BiPtScO6 (#102) / r²SCAN / average net Bader charge per Bi atom: 2.57 e / average net Bader charge per Pt atom: 1.76 e / average net Bader charge per Sc atom: 2.15 e / average net Bader charge per O atom: -1.08 e
chalcopyrite zinc germanium phosphide / HSEsol / calculated direct gap Eg^dir: 1.91 eV / calculated SOC-corrected band gap: 1.79 eV / density: 4.24 g/cc / energy above the convex hull of competing phases: -37 meV atom⁻¹ [measured: smallest direct gap = 2.34 eV (300 K, reflectance spectra), band gap = 2.0 eV (single crystal, absorption edge and electroreflectance), density = 4.17 g/cm³ (chalcopyrite)]
Hf2VIr3 (#166) / r²SCAN / number of electrons in occupied 5d states per Hf atom: 3.0 / band center ε_5d − EF of occupied Hf states: -2.98 eV / number of electrons in occupied 3d states per V atom: 3.9 / band center ε_3d − EF of occupied V states: -2.58 eV / number of electrons in occupied 5d states per Ir atom: 7.9 / band center ε_5d − EF of occupied Ir states: -3.78 eV
anhydrite II (calcium sulfate) / G₀W₀@r²SCAN / calculated Eg (G0W0): 9.79 eV
HgCd2S2Se (#156) / LDA / formation enthalpy: -0.5 eV atom⁻¹
TiSn7O16 (#71), Mg_i / the study of a defect (r²SCAN, against HSE06's band edges, with one trapped carrier's self-interaction removed) / energy of formation of the defect with the Fermi energy at the gap centre, in the growth limit that favours it: -0.23 eV / formation energy of the interstitial with the Fermi level at midgap, referenced to the pure element: -3.67 eV
NaTl4Cl5 (C2/m) / r²SCAN+rVV10 / mean Bader atomic volume of sodium: 9.4 Å3 / mean Bader atomic volume of thallium: 31.3 Å3 / mean Bader atomic volume of chlorine: 32.2 Å3
HfPtPd2(001) (#63), film thickness 9.2 Å / HSE06 / calculated bandgap: 0.0 eV
lithium disilicate (#37) / r²SCAN / TDDFT absorption depth at 30.4 nm: 26.8 nm / TDDFT absorption depth at 58.4 nm: 8.4 nm / TD-DFT reflectivity R at λ = 30.4 nm: 0.52 % / TD-DFT reflectivity R at λ = 58.4 nm: 10.9 % / attenuation length at λ = 30.4 nm normalized to its value at λ = 58.4 nm: 3.2
SrMnIrO6 (#149) / r²SCAN+U / Sr-projected mean phonon frequency: 125 cm-1 / Mn-projected mean phonon frequency: 325 cm-1 / Ir-projected mean phonon frequency: 195 cm-1 / O-projected mean phonon frequency: 454 cm-1
Sc5Co4Ir (#123) / r²SCAN / plasma frequency: 2.77 eV / r.m.s. Fermi speed: 4.31 ×10⁵ m/s / product of electrical resistivity ρ and carrier mean free path λ: 28.7 ×10⁻¹⁶ Ω m² / minimum plasma frequency: 1.80 eV / ωp,max: 3.14 eV / ρλ product along the best axis: 22.5 ×10⁻¹⁶ Ω m²
ZrPdGe (#62) / r²SCAN+SOC (remark: The undoped crystal's own electrons and holes change the coefficient by 10 μV/K or more up to 10²⁰ per cm³ at 300 K, up to 10²¹ at 600 K and up to 10²¹ at 900 K, and the second set's often at heavier doping and lower temperature too. Those values, of which some even have their sign reversed, hang on the overlap, and on giving electrons and holes the same relaxation time. HSE06 gives these bands no gap) / S (undoped, 300 K): -24 μV/K / S (undoped, 600 K): -21 μV/K / S (undoped, 900 K): -23 μV/K
C10H23NO4 (#2) / r²SCAN+rVV10 / volume per atom: 7 A^3/atom
Ca2N2H (#15) / r²SCAN / lowest optical-branch frequency at the BZ center (negative for an imaginary mode): 156.4 cm-1
CaAs2O6 (#15) / r²SCAN shifted to the HSE06 gap / n(0): 1.81 / high-frequency relative permittivity: 3.28 / n(589 nm): 1.83 / zero-frequency electronic birefringence Δn(0): 0.055 / Δn at 589 nm: 0.057 / Abbe's number: 51 [measured: CaAs2O6 (P-31m): refractive index = 1.635 (at 589 nm, greatest principal value)]
ordered Ba0.625Ca0.375 (#123) / r²SCAN / plasma frequency: 1.53 eV / r.m.s. Fermi speed: 2.68 ×10⁵ m/s / product of electrical resistivity ρ and carrier mean free path λ: 62.6 ×10⁻¹⁶ Ω m² / minimum plasma frequency: 1.46 eV / ωp,max: 1.65 eV / ρλ product along the best axis: 56.8 ×10⁻¹⁶ Ω m²
AgGaO(SO4) (C2/c) / HSE06 / calculated direct gap Eg^dir: 4.05 eV / calculated SOC-corrected band gap: 3.88 eV
MnCo2Sn (#225), (001) in-plane biaxial strain of +3%, no out-of-plane cell relaxation / PET-OMat-S (machine-learned potential) (remark: without LO-TO splitting) / ω_max(Γ): 214 cm-1
gold monosulfide (#12) / r²SCAN+rVV10 / energy above the convex hull: 0.0 meV atom⁻¹ / cohesive energy Ec: 3.53 eV atom⁻¹ / density: 8.82 g/cc / formation energy with SOC: -0.091 eV atom⁻¹
Ac3N2Cl3 (#63) / r²SCAN+rVV10 / minimum actinium–nitrogen bond distance d_min: 2.43 angstrom / minimum actinium–chlorine bond distance d_min: 2.95 angstrom
Ba2PdAg (#11) / r²SCAN / formation enthalpy: -0.4 eV atom⁻¹
Cu2ZnTiTe4 (Aem2) / vdW-DF2 / density of states N(E) averaged over approximately EF ± 0.4 eV: 0.567 states/eV per atom / spin polarisation near the Fermi level: 14.09 % / largest local spin magnetic moment μ_spin: 0.175 μ_B
Ti3VIn2 (#164) / r²SCAN / magnitude of CQ(In): 25.8 MHz / max. NQR freq. (In): 4.29 MHz
Cd2BeO3 (#36), Cd-site vanadium / r²SCAN with HSE06 band edges (remark: further charges may be stable) / (3+/2+) triple donor level above the valence band: 1.20 eV